DFT results

Calculations on BaYbAsBr (R3m) with r2SCAN+rVV10 yield a magnetic moment per atom of 0.01 μB per atom.

Calculations on Co$_3$BiRb$_2$F$_{12}$ (#12) with r2SCAN+U yield a magnetic moment per atom of 0.11 μB per atom.

Calculations on Cu$_3$PdNi$_2$ (#166) with DFT-r2SCAN yield a magnetic moment per atom of 0.19 μB per atom.

Calculations on Zr3ON (R-3) with r2SCAN+rVV10 yield a magnetic moment per atom of 0.00 μB per atom.

As measured, Fe0.6Ni0.4 (alloy, Fm-3m) has a saturation moment per atom of 1.8 μB (experimental value quoted from Swartzendruber et al.). With OFR2, we obtain for Ni$_2$Fe$_3$ (#12) a magnetic moment per atom of 1.81 μB per atom.

With r2SCAN+rVV10, we obtain for SnV2I6 (P-31m) (remark: the magnetic order is undecided) a magnetic moment per atom of 0.67 μB per atom.

With r2SCAN+rVV10, we obtain for Ba2NiZn (P63/mmc) a magnetic moment per atom of 0.00 μB per atom.

Calculations on Nb$_3$Ge$_2$ (#127) with DFT-PBEsol yield a magnetic moment per atom of 0.00 μB per atom.